DFT results

AlRuCrHf (110) surface (F-43m), 15.4 Å thick by AM05 (remark: doubtful: it includes the strain energy of another functional's geometry) → surface formation energy 2.58 J m⁻²
RhLaS3 (001) surface (Pnma), S-terminated, with La beneath, from the bulk band edges by r²SCAN → surface IP 4.84 eV
GaPtLa (P63/mmc) by r²SCAN → optical absorption per unit volume of a small spherical particle in water between 400 and 700 nm 25 μm²/μm³, optical absorption per unit volume of a small spherical particle in water between 700 and 1350 nm 6.0 μm²/μm³
Ag3SnTe3 (R-3) by r2SCAN+rVV10 → volume per atom 30.6 A^3/atom
glassy O60Ga40, Ga-site In, arithmetic mean over sites by r²SCAN (remark: the same calculation in HSE06 failed its lab check; a learned potential made the glass; only 2 of 6 sites gave a value) → acceptor level (0/−1) above E_v 3.65 eV, double acceptor level (−1/−2) above E_v 2.43 eV
FeMn5 (Cmmm) by r²SCAN → root-mean-square displacement of manganese atoms along a at 298 K 0.085 Å, rms displacement of Mn along the b axis at 298 K 0.081 Å, rms vibrational amplitude of manganese in the c direction at 298 K 0.075 Å, root-mean-square displacement of iron atoms along a at 298 K 0.079 Å, rms displacement of Fe along the b axis at 298 K 0.075 Å, rms vibrational amplitude of iron in the c direction at 298 K 0.073 Å
lithium gallium selenide (Pna21), evaluated at temperature T = 600 K by r²SCAN → median mean free path Λ of thermal energy carriers 57 nm, median phonon group velocity (heat-carrying modes) 1.9 km/s, median lifetime of heat-carrying phonons 29 ps
tellurium (C2/m) by r2SCAN+rVV10 (remark: has imaginary modes; without LO-TO splitting) → maximum zone-center phonon frequency (no LO-TO splitting) 119 cm-1 [expt.: Te (crystalline tellurium (helical chains), P3121): highest zone-centre phonon 144 cm⁻¹ (Raman spectroscopy)]
C30H30N6O4 (P-1) by r2SCAN+rVV10 → ΔE(VB1–VB2) 0.75 eV
Sc4SbAsTe2 (P2/m) by r²SCAN → CIE 1976 lightness 65, a* coordinate in CIELAB color space 0.00, CIELAB b* (+ yellow, − blue) 1, chroma C* 1
InLi2RbBr5Cl (P1), 2 GPa by HSE → computed lowest direct bandgap 4.301 eV
glassy Si0.56Ca0.35Al0.09O1.27N0.22 by r2SCAN with HSE06's shift (remark: a learned potential made the glass) → computed E_g (Tauc) 5.447 eV, n (λ = 633 nm) 1.682
Ta3Ir4Al (P4/mmm) by r²SCAN → magnetic moment per atom 0.00 μ_B/atom
beta-cristobalite silica (I-42d), shear strain of +4.5% between the [110] and [001] directions by G0W0+BSE → binding energy E_b of the lowest-energy direct exciton 1.374 eV, RI at 589 nm (incl. excitons) 1.502 [expt.: unstrained SiO2 (amorphous): refractive index 1.458 (visible); unstrained SiO2 (α-quartz, P3121): exciton binding energy 0.6 eV (single crystal, approximate, absorption edge minus first exciton peak)]
Nb6P2N (C2/m) by r²SCAN → elastic modulus c11 278 GPa, elastic modulus c12 175 GPa, elastic modulus c13 172 GPa, elastic modulus c22 338 GPa, elastic modulus c23 140 GPa, elastic modulus c33 405 GPa
ScHfAs2 (R-3m) by r²SCAN → spectral reflectance R(λ) at 450 nm 41 %, spectral reflectance R(λ) at 550 nm 36 %, spectral reflectance R(λ) at 633 nm 34 %, spectral reflectance R(λ) at 650 nm 33 %
V3Al7 (C2/m) by r²SCAN → Bader partial charge averaged over V sites 0.14 e, Bader partial charge averaged over Al sites -0.06 e
Ca3Sr3As4P2 (P-62m) by r2SCAN+rVV10 → K/μ 1.66, longitudinal speed of sound 4.90 km/s, transverse elastic wave velocity v_t 2.84 km/s, Debye velocity 3.15 km/s, T_Debye 310 K, κ_min 0.65 W/m-K
FeCr2C (Pnma) by r²SCAN → slope of ln(magnetic moment) vs. ln(volume) 2.27, bulk modulus B 146 GPa
Sr2OsH6 (Fm-3m) by evGW@r2SCAN → computed VBM–CBM gap 4.56 eV
gamma-MoC (P-6m2), electrons by r2SCAN+SOC (remark: The undoped crystal's own electrons and holes change the coefficient by 10 μV/K or more up to 10²¹ per cm³ at 300 K, up to 10²¹ at 600 K and up to 10²¹ at 900 K, and the second set's often at heavier doping and lower temperature too. Those values, of which some even have their sign reversed, hang on the overlap, and on giving electrons and holes the same relaxation time. r2SCAN can close a real gap. HSE06 gives these bands no gap) → thermopower S with 1e+18 carriers/cm³ at 600 K 11 μV K⁻¹, thermopower S with 1e+19 carriers/cm³ at 600 K 11 μV K⁻¹, thermopower S with 1e+20 carriers/cm³ at 600 K 11 μV K⁻¹, thermopower S with 1e+21 carriers/cm³ at 600 K 10 μV K⁻¹
AuNiLa3 (C2/m) by r²SCAN → orbital-resolved DOS at E_F for La 5d (eV⁻¹ per La atom) 0.84, orbital-resolved DOS at E_F for La 4f (eV⁻¹ per La atom) 0.083, orbital-resolved DOS at E_F for Ni 3d (eV⁻¹ per Ni atom) 0.23, orbital-resolved DOS at E_F for Au 5d (eV⁻¹ per Au atom) 0.070
Sc5Zr3 (Cmmm) by r²SCAN → optical absorption per unit volume of a small spherical particle in water between 400 and 700 nm 19 μm²/μm³, optical absorption per unit volume of a small spherical particle in water between 700 and 1350 nm 5.6 μm²/μm³
Sn2SrP2 (P-3m1) by r2SCAN+rVV10 → 5s orbital population per Sn atom (occupied states) 1.7, occupied Sn 5s band centre relative to E_F -6.84 eV, 5p orbital population per Sn atom (occupied states) 2.1, 3p orbital population per P atom (occupied states) 4.1, occupied P 3p band centre relative to E_F -3.53 eV